Calculated properties

formula  symmetry  case  measured  method  remark  result
Sr4SO3  Pm-3m  -  -  PBE  doubtful: the cell and its end members may not have kept one structure  E_mix (ref. SrO and SrS, both Fm-3m) 199.9 meV/atom
CrSeCl  P3m1  -  -  r2SCAN  -  formation energy from the elements -1.16 eV atom⁻¹
Na2PtI6  Fm-3m  -  -  r2SCAN  -  formation energy from the elements -0.66 eV atom⁻¹
YSb(BO3)2  P-1  no spin  -  PBE  -  density ρ 4.36 g/cm³; cohesive energy 6.25 eV atom⁻¹
Cs2ZnPb  Cmcm  -  -  r2SCAN  -  high-frequency dielectric constant ε_∞ (r2SCAN) 9.53
rock-salt SnS  Fm-3m  compare: structure  -  PBEsol against the same structure  -  PBEsol energy relative to the lower-energy structure in its trial report 42 meV/atom
mercury(II) fluoride (HgF2)  Fm-3m  P = 1.5 GPa  HgF2 (Fm-3m) at ambient pressure: volume 14.17 Å³/atom (diffraction)  PBE  -  volume 14.7 Å^3/atom
KPtScTe4  P3m1  -  -  rev-vdW-DF2  -  density ρ 6.49 g/cm³; N(E_F) 0.11 per eV per atom
chalcopyrite-type LiPN2  -  -  volume 9.31 Å³/atom (diffraction)  r2SCAN  -  volume 9.2 Å^3/atom
InGaN2  R3m  [0001] axis strained uniaxially by -0.5%  -  GFN1-xTB (tight binding)  -  strain-induced change in total energy 0.165 meV/atom; σ_uniaxial (tensile > 0) -0.691 GPa
Pt2Al3  P-3m1  -3% (0001) biaxial strain  -  PW91  -  density of states N(E) averaged over approximately E_F ± 0.2 eV 0.178 states/eV per atom; strain-induced change in total energy 24.93 meV/atom; ⟨σ_∥⟩ (tension positive) -8.491 GPa
K2S  Fm-3m  -  -  GW (G0W0@PBE)  -  computed lowest direct band-gap energy E_dir 4.304 eV
SrMg2N2  P-3m1  -  -  HSE06+D3(BJ)  -  computed lowest direct band-gap energy E_dir 2.962 eV
Cu2MgS2  P-3m1  -  -  DD-r2SCANH with spin-orbit coupling  -  computed band gap 2.26 eV
LN (LiNbO3)  I4/mcm  -  LiNbO3 (R3c): volume 10.62 Å³/atom (293 K, diffraction)  r2SCAN  -  volume 17.3 Å^3/atom
Mg2BeCl6  C2  -  -  r2SCAN+rVV10  -  computed lowest direct bandgap 5.81 eV
tetragonal barium dioxide  -  -  -  HSE06  -  computed band gap 3.82 eV
Li2TiTeO6(010) surface  Pnn2  -  -  r2SCAN+rVV10  -  VBM depth below vacuum (semi-local functional) 8.01 eV; surface electron affinity (semilocal DFT) 5.01 eV
K3Au3As2  R-3m  -  -  r2SCAN+rVV10  -  volume 26.8 Å^3/atom
Li3PrBi2  P-3m1  -  -  r2SCAN  4f levels left out  computed band gap 0.00 eV
CsIr2In9  P6/mmm  -  -  r2SCAN  -  volume 25.4 Å^3/atom
PbSrTi2O6  Fm-3m  -  -  HSEsol  doubtful: the step to a band edge, which was taken from another method's bands, may not hold here  computed lowest direct band-gap energy E_dir 3.421 eV
RbLiSe  P4/nmm  -  -  LDA  -  harmonic mean of the directional hole effective masses 0.820 m_0
CaPd5Ge3  Cmcm  -  -  r2SCAN  -  density ρ 8.10 g/cm³; cohesive energy 4.39 eV atom⁻¹; N(E_F) 0.40 per eV per atom